Simulation summary

Formula; Space group; System; Functional; Remark; Result; measured
Bi3 In3 Y10; P-62m; (10-12) surface; PBEsol; -; work function 3.5 eV; -
As1 Ga1 Na1; C2/m; -1% biaxial strain parallel to (001); B3LYP; -; min. optical phonon freq. at Γ (imag. as negative) 83.05 1/cm; -
Sr2Sb2O2Se3; C2/m; holes; HSE06 + spin-orbit coupling; -; "thermoelectric power (TEP) at 600 K with doping of 1e+18 per cubic centimetre 518 uV/K; thermoelectric power (TEP) at 600 K with doping of 1e+19 per cubic centimetre 323 uV/K; thermoelectric power (TEP) at 600 K with doping of 1e+20 per cubic centimetre 160 uV/K; thermoelectric power (TEP) at 600 K with doping of 1e+21 per cubic centimetre 58 uV/K"; -
Cu3Sn; Cmcm; -; r2SCAN; -; "elongation of the equilibrium crystal shape 1.13; flatness of the minimum-surface-energy crystal shape 1.03; area fraction of the dominant facet family in the Wulff shape 27 %; Wulff-averaged surface energy 1.011 J/m²; formation energy of a 5 nm nanoparticle 0.144 eV atom⁻¹; sphericity of the Wulff shape 0.93"; -
P1 Rh1 Y1; P-62m; -; PET-OMat-S (machine-learned potential); -; "Hill shear modulus 51.53 GPa; Hill Young's modulus EH 136.8 GPa; C11 178.8 GPa; C12 91.95 GPa; C13 112.9 GPa; C33 200.3 GPa"; -
Li4 Se8 U1 Y3; R-3m; -; r2SCAN; -; "formation energy relative to the convex hull 12 meV/atom; atomization energy per atom 4.63 eV atom⁻¹; D_calc 5.11 g cm⁻³; ΔHf (incl. SOC) -1.850 eV atom⁻¹"; -
Rh5 Ti2 V1; Pbam; -; r2SCAN; -; ρλ along the worst axis 20.9 ×10⁻¹⁶ Ω m²; -
Ag1 Mg1 O8 S2; P-1; -; r2SCAN; -; "mean Ag Bader volume 18.3 Å3; mean Mg Bader volume 4.9 Å3; mean S Bader volume 3.4 Å3; mean O Bader volume 14.5 Å3"; -
B2 C14 Ca1; Cmm2; -; r2SCAN; -; "D_calc 1.99 g cm⁻³; atomization energy per atom 7.21 eV atom⁻¹"; -
Ni5 O15 Sr6; R32; -; r2SCAN+U; -; mean linear thermal expansivity at 1000 K 13.6 ppm/K; -
F7 In1 Li4; F-43m; -; r2SCAN; -; bulk modulus B 59 GPa; -
Ac1 Cs1 F6 Mg1; Imma; -; r2SCAN; -; "EFG Vzz (Cs) 7.64 ×10²¹ V/m²; asymmetry parameter η of the Cs EFG tensor 0.12; unsigned quadrupole coupling constant (QCC) of Cs 0.634 MHz; maximum cesium nuclear quadrupole resonance (NQR) frequency 0.136 MHz; EFG Vzz (Mg) 1.49 ×10²¹ V/m²; asymmetry parameter η of the Mg EFG tensor 0.03"; -
Au2 Cu1 In1 O6; C2/c; -; r2SCAN+U+rVV10; -; "mean Cu Bader volume 10.2 Å3; mean Au Bader volume 17.8 Å3; mean In Bader volume 12.2 Å3; mean O Bader volume 11.5 Å3"; -
CaTcO3; Pnma; -; r2SCAN; -; "critical temperature for antiferromagnetic order 558 K; T_MFA 755 K; paramagnetic Curie temperature θp -700 K; magnon bandwidth W 158 meV; max. magnon speed 54 km/s"; Néel temperature 800 K (roughly, by neutron diffraction)
Ba3 Ge1 O5; P4/ncc; (001) surface, top layer a half layer of Ba, then O; r2SCAN; -; surface energy γ 1.1 J/m²; -
Zr2VPtN; P4/mmm; -; r2SCAN; -; "Zr 4d projected DOS at the Fermi level (states/eV per Zr atom) 0.21; V 3d projected DOS at the Fermi level (states/eV per V atom) 0.12; Pt 5d projected DOS at the Fermi level (states/eV per Pt atom) 0.076; N 2p projected DOS at the Fermi level (states/eV per N atom) 0.019"; -
O14 P5 Y1; C2/c; S(O), 8f site at (0.08, 0.07, 0.09), most favorable growth conditions for the defect; r2SCAN with HSE06 band edges; further charges may be stable; "energy of formation for net charge +2 with the electron chemical potential at the VBM -2.00 eV; energy of formation for net charge +1 with the electron chemical potential at the VBM -0.78 eV; energy of formation for net charge 0 with the electron chemical potential at the VBM 0.95 eV"; -
ordered SnS1.25Se0.5Te0.25; P3m1; [11-20] axis strained by -2.25%, remaining dimensions unchanged; LDA; -; N(E) within ~0.4 eV of EF 0.162 states/eV per atom; -
Ga1 In1 O4 Zn1; R3m; Bi(Zn); r2SCAN with HSE06 band edges; further charges may be stable; "(+3/+2) triple donor level above the valence band 0.65 eV; (+3/+2) triple donor level below the conduction band 2.36 eV; (+2/+1) double donor level above the valence band 1.14 eV; (+2/+1) double donor level below the conduction band 1.87 eV; (+1/0) donor level below the conduction band 0.03 eV"; -
Al1 C1 Nb2; Cm; -; LDA; -; N(E) within ~0.4 eV of EF 0.355 states/eV per atom; -
orthorhombic ZnSiN2; Pna2_1; N(Si); r2SCAN with HSE06 band edges; -; "unpaired-electron count n_unp at a net charge of +1 0.00; unpaired-electron count n_unp at a net charge of 0 1; unpaired-electron count n_unp at a net charge of -1 0.00; unpaired-electron count n_unp at a net charge of -2 1; unpaired-electron count n_unp at a net charge of -3 0.00"; -
Al2 Cu3 Ga1 Se6; C2; -; r2SCAN; signs depend on the cell's orientation; "e14 component of the piezoelectric stress tensor 0.02 C/m²; e16 component of the piezoelectric stress tensor -0.03 C/m²; e21 component of the piezoelectric stress tensor -0.01 C/m²; e22 component of the piezoelectric stress tensor 0.00 C/m²; e23 component of the piezoelectric stress tensor 0.01 C/m²; e25 component of the piezoelectric stress tensor 0.01 C/m²"; -
As1 Eu1 I1 O2; P2_1/m; -; r2SCAN shifted to the HSE06 gap; -; "calculated absorption onset relative to the band gap 0.02 eV; direct absorption onset at α = 10 μm⁻¹ 2.49 eV; absorption coefficient at 589 nm from direct transitions 0.00 per μm; theoretical maximum power conversion efficiency of a 0.5 μm thick solar cell from direct absorption 15.5 %"; -
Nb10 O47 Sr22; P1; -; r2SCAN; -; "nearest-neighbour bond length d(Nb–O) 1.80 Å; nearest-neighbour bond length d(Sr–O) 2.36 Å"; -
B1 Co2 Ir1 Sc1; P4/mmm; -; r2SCAN; -; "CIE L* 76; CIELAB a* 2; color parameter b* 1; chroma C* 2"; -
As1 Be1 Cs2 P1 Rb2; R3m; +0.75% biaxial strain parallel to (0001); r2SCAN; -; "min. optical phonon freq. at Γ (imag. as negative) 31.45 1/cm; mean electronic dielectric constant ε∞ 4.343; polarization-averaged long-wavelength refractive index 2.084"; -
Y6Ir2Sn; Immm; -; r2SCAN; -; DOS at EF with SOC 0.57 per eV per atom; -
zircon TbVO4; -; -; B3LYP; -; "cell parameter a 7.216 Å; c lattice constant 6.339 Å"; a = 7.15, c = 6.31 Å (diffraction)
Ag2 Se2 Sn1 Te1; Cmc2_1; (110) surface, top layer a half layer of Se, then Ag, from the bulk band edges; r2SCAN+rVV10; -; surface ionization potential 5.4 eV; -
As1 La2 O2; I4/mmm; -; r2SCAN; -; "CIE L* 38; CIELAB a* 11; color parameter b* -14; chroma C* 18"; -
Au1 F6 Sr2; Cmce; -; HSE06; -; calculated VBM–CBM gap 3.1 eV; -
Ag1 Cu1 F6 Mg1; P-31c; -; HSE06; -; "high-frequency dielectric constant 5.80; refractive index 2.41; Δn 0.230; reflectance in the transparent region below the gap 0.171; electronic dipole polarizability 16.8 Å³ per formula unit"; -